{"compound": "RhRbTe₂", "space_group": "R3̄m", "method": "r²SCAN", "K0 [GPa]": 45}
{"compound": "La4PNS2", "space_group": "P2/m", "method": "r²SCAN", "K0 [GPa]": 88}
{"compound": "Cu15Ti2V3S20", "space_group": "P-42m", "method": "r²SCAN", "K0 [GPa]": 43}
{"compound": "chalcopyrite-ordered GaInAs₂", "method": "r2SCAN+rVV10", "K0 [GPa]": 67}
{"compound": "SnHgCs₂Te₄", "space_group": "I4̄2m", "method": "r2SCAN+rVV10", "K0 [GPa]": 19}
{"compound": "FeK₂GeTe₄", "space_group": "I4̄2m", "method": "GGA-PBEsol", "K0 [GPa]": 20}
{"compound": "PtIr₂Rh", "space_group": "P4mm", "method": "r²SCAN", "K0 [GPa]": 322}
{"compound": "GaNi₄Y₄", "space_group": "C2/m", "method": "SevenNet-0 (machine-learned potential)", "K0 [GPa]": 84}
{"compound": "Sr2Ti2As2OF2", "space_group": "I4/mmm", "method": "r²SCAN", "K0 [GPa]": 81}
{"compound": "CuSe3Br", "space_group": "Pmna", "method": "OFR2", "K0 [GPa]": 22}
{"compound": "La3BeInS7", "space_group": "P63", "method": "r²SCAN", "K0 [GPa]": 54}
{"compound": "wurtzite BeO", "space_group": "P63mc", "experiment": "bulk modulus 224 GPa (wurtzite)", "method": "GGA-PBEsol", "K0 [GPa]": 217}
{"compound": "HfPd₃", "space_group": "Pm3̄m", "method": "r²SCAN", "K0 [GPa]": 199}
{"compound": "Al₁₅Sc₂Li₃", "space_group": "R3̄m", "method": "r²SCAN", "K0 [GPa]": 79}
{"compound": "SrMn4O8", "space_group": "C2/m", "method": "r²SCAN", "K0 [GPa]": 81}
{"compound": "MoWC", "space_group": "Pca2₁", "method": "r²SCAN", "K0 [GPa]": 331}
{"compound": "InPdCoSc", "space_group": "F4̄3m", "method": "r²SCAN", "K0 [GPa]": 122}
{"compound": "rock-salt YS", "system": "single point on the r2SCAN geometry", "experiment": "bulk modulus 93 GPa", "method": "RPA", "K0 [GPa]": 109}
{"compound": "alpha-Sn₂Hg₃K₂S₈", "method": "r2SCAN+rVV10", "K0 [GPa]": 21}
{"compound": "Lu3Pb7", "space_group": "Cmmm", "method": "PET-OMat-S (machine-learned potential)", "K0 [GPa]": 51}
{"compound": "Gd2Ti2O7", "space_group": "C2/m", "experiment": "Gd2Ti2O7 (Fd-3m): bulk modulus 176 GPa (high-pressure X-ray diffraction)", "method": "r²SCAN", "K0 [GPa]": 119}
{"compound": "PdLaSb", "space_group": "F4̄3m", "method": "r²SCAN", "K0 [GPa]": 83}
{"compound": "ZnAg₂Sc₈", "space_group": "C2/m", "method": "r²SCAN", "K0 [GPa]": 70}
{"compound": "Sc₅Pd₇K₅Te₁₉", "space_group": "P3m1", "method": "r2SCAN+rVV10", "K0 [GPa]": 50}